{"compound": "Sc2MgRh3", "space_group": "P-3m1", "method": "r2SCAN", "Mg quadrupolar coupling constant C_Q (absolute value) [MHz]": 1.26, "frequency of the uppermost Mg NQR line [MHz]": 0.377}
{"compound": "Hf3Ga5", "space_group": "Pmmm", "method": "HSE12", "mean atomic volume [Å³/atom]": 17.7}
{"compound": "C4H2N4S4", "space_group": "C2/c", "system": "at 1.5 GPa", "method": "rVV10", "mean atomic volume [Å³/atom]": 13.1, "observed": "C4H2N4S4 (C2/c) at ambient pressure: volume 15.05 Å³/atom (291 K, diffraction)"}
{"compound": "Sc3CoGa5", "space_group": "P-62m", "system": "Zr in dilute solid solution", "method": "r2SCAN", "remark": "it replaces Sc", "heat of solution ΔH_sol at the solubility limit [eV]": -0.17, "volume change ΔV [Å³ per solute atom]": -0.3}
{"compound": "Ni3BrCl7", "space_group": "Cm", "method": "r2SCAN+U+rVV10", "net magnetization [μ_B/atom]": 0.36}
{"compound": "tetragonal AlGaAs2(100) [zincblende (110)] on top of tetragonal AlInP2(100) [zincblende (110)]", "method": "r2SCAN+rVV10", "work per unit area to separate the interface into two free surfaces [J/m²]": 2.13, "shortest nearest-neighbour distance across the interface [Å]": 2.36, "potential step due to the interface dipole [eV]": -0.0972}
{"compound": "FeB", "space_group": "Cmcm", "system": "(111) surface", "method": "r2SCAN", "electron work function [eV]": 5.03, "observed": "FeB (Pnma): work function 3.6 eV"}
{"compound": "GaNbWS5", "space_group": "Pm", "method": "r2SCAN+rVV10", "mean atomic volume [Å³/atom]": 18.4}
{"compound": "ZnInGaO4", "space_group": "R3m", "system": "Bi on Zn's site", "method": "DD-RSH-CAM", "remark": "further charges may be stable", "trap level E_t − E_v (2+/3+) [eV]": 1.70, "trap depth E_c − E_t (2+/3+) [eV]": 2.77, "trap level E_t − E_v (1+/2+) [eV]": 2.16, "trap depth E_c − E_t (1+/2+) [eV]": 2.30, "trap level E_t − E_v (0/1+) [eV]": 4.44, "trap depth E_c − E_t (0/1+) [eV]": 0.03}
{"compound": "hexagonal YB2(10-10) on top of orthorhombic Sr2Sn(001)", "method": "r2SCAN+rVV10", "remark": "this method failed a lab check: work of separation", "work per unit area to separate the interface into two free surfaces [J/m²]": 2.02}
{"compound": "MgHg2S3", "space_group": "Cmc21", "method": "r2SCAN + SOC", "remark": "The undoped crystal's own electrons and holes change the coefficient by 10 μV/K or more up to 10¹⁸ per cm³ at 900 K, and the second set's often at heavier doping and lower temperature too. Those values hang on the gap, and on giving electrons and holes the same relaxation time. r2SCAN usually makes a gap too narrow. HSE06 gives these bands a gap of 1.74 eV", "intrinsic thermopower at 600 K [μV K⁻¹]": -758, "intrinsic thermopower at 900 K [μV K⁻¹]": -495}
{"compound": "Cs2PdBr2Cl2", "space_group": "Cmmm", "method": "r2SCAN+rVV10", "cesium electric field gradient (V_zz) [×10²¹ V/m²]": 4.61, "asymmetry parameter of the electric field gradient at Cs": 0.89, "Cs quadrupolar coupling constant C_Q (absolute value) [MHz]": 0.382, "frequency of the uppermost Cs NQR line [MHz]": 0.075, "bromine electric field gradient (V_zz) [×10²¹ V/m²]": 38.0, "asymmetry parameter of the electric field gradient at Br": 0.17}
{"compound": "β-gallium oxide", "space_group": "C2/m", "system": "gallium–oxygen divacancy (Va_{Ga}–Va_{O})", "method": "HSE06", "remark": "a lower state of v_Ga–v_O(+2) may be missing; v_Ga–v_O can rearrange into a lower defect", "metastable trap level E_t − E_v (1+/2+) [eV]": 1.41, "metastable trap depth E_c − E_t (1+/2+) [eV]": 2.78}
{"compound": "C2N4O4Se3", "space_group": "C2/c", "method": "HSE06+D3", "density [g/cm3]": 2.865, "mean NN distance [Å]": 1.435, "lattice parameter a [Å]": 14.12, "cell length b [Å]": 8.722, "c lattice constant [Å]": 8.904, "β (conventional cell) [degrees]": 126.3}
{"compound": "CuAu-I GaAlAs2", "method": "r2SCAN+rVV10", "formation energy from the elements [eV atom⁻¹]": -0.52}
{"compound": "MgGeTeO6", "space_group": "P-31c", "system": "germanium on the tellurium site (Ge_{Te})", "method": "r2SCAN with HSE06 band edges", "remark": "further charges may be stable", "unpaired-electron count n_unp at a net charge of 0": 2, "unpaired-electron count n_unp at a net charge of -1": 1, "unpaired-electron count n_unp at a net charge of -2": 0.00}
{"compound": "Sr2Zn3Al", "space_group": "Cm", "method": "r2SCAN", "Fermi-level density of states [per eV per atom]": 0.46}
{"compound": "Lu3Cu4Si4", "space_group": "Immm", "method": "r2SCAN", "mean atomic volume [Å³/atom]": 15.8}
{"compound": "Y2ScNa3O6", "space_group": "C2/m", "method": "r2SCAN+D3(BJ)", "calculated E_gap [eV]": 4.91}
{"compound": "Li2TaNbO6", "space_group": "R3", "system": "inner-shell 4f electrons of Ta atoms, reference: tantalum, in space group 229", "method": "r2SCAN", "binding energy with respect to the top of the valence band [eV]": 23.12, "core-electron binding energy shift (ΔCEBE) [eV]": 1.52, "initial-state shift [eV]": -0.34, "final-state relaxation component of ΔBE [eV]": 1.86}
{"compound": "Ca2Pd3Sn", "space_group": "R-3m", "system": "Sn-119 Moessbauer spectrometry", "method": "r2SCAN", "δ_IS (Sn, rel. to CaSnO3 or SnO2) [mm/s]": 1.53, "Sn quadrupole splitting [mm/s]": 0.17, "tin electric field gradient (V_zz) [×10²¹ V/m²]": -2.04, "asymmetry parameter of the electric field gradient at Sn": 0.00}
{"compound": "In6WO12", "space_group": "R-3", "system": "F on O's site, site 18f at 0.02 0.18 0.88", "method": "r2SCAN with HSE06 band edges", "remark": "further charges may be stable", "trap level E_t − E_v (0/1+) [eV]": 3.49, "trap depth E_c − E_t (0/1+) [eV]": 0.21}
{"compound": "FrCrV2O7", "space_group": "P2/c", "method": "r2SCAN+U", "effective density of states at the valence band edge at 300 K [per cm³]": 1.4e+21, "energy separation to the next valence band of the same spin [eV]": 0.00, "energy distance to the opposite-spin VBM [eV]": 1.07}
{"compound": "AgCoS2", "space_group": "P63/mmc", "method": "HSE06", "calculated minimum direct energy gap [eV]": 2.27, "calculated E_gap with SO coupling [eV]": 1.22}
{"compound": "Ga2Te5", "space_group": "I4/m", "system": "(110) surface, ending in half a plane of Te over Te and Te", "method": "r2SCAN+rVV10", "outward relaxation of surface Te atoms relative to the slab center [Å]": -0.59}
{"compound": "YAuO2", "space_group": "P63/mmc", "system": "uniaxial strain ∥ [11-20]: +3%, transverse dimensions constant", "method": "SCAN", "conduction-band effective mass [m0]": 0.42}
{"compound": "Hf3CSb", "space_group": "Cmcm", "method": "r2SCAN", "avg. Bader vol. (Hf) [Å³]": 15.4, "avg. Bader vol. (C) [Å³]": 14.7, "avg. Bader vol. (Sb) [Å³]": 28.9}
{"compound": "LaPd2GaSi", "space_group": "P4/nmm", "method": "r2SCAN", "bulk modulus B [GPa]": 119}
{"compound": "TmIrGe", "space_group": "Pnma", "method": "r2SCAN", "Fermi-level density of states [per eV per atom]": 0.29}
{"compound": "CaAg2InS4", "space_group": "I-42m", "method": "HSE06", "calculated E_gap [eV]": 0.00}
{"compound": "Ba2MgAs2", "space_group": "Cmc21", "system": "interstitial Mg", "method": "r2SCAN+rVV10 with HSE06 band edges", "remark": "further charges may be stable", "trap level E_t − E_v (0/2+) [eV]": 1.16, "trap depth E_c − E_t (0/2+) [eV]": 0.30}
{"compound": "Ca4Ag3Bi8", "space_group": "P-4m2", "method": "r2SCAN+rVV10", "Im ε_inter at ħω = 0.5 eV": 118, "Im ε_inter at ħω = 0.75 eV": 63, "Im ε_inter at ħω = 1 eV": 37, "Im ε_inter at ħω = 1.25 eV": 22, "Im ε_inter at ħω = 1.5 eV": 13, "Im ε_inter at ħω = 2 eV": 6.8}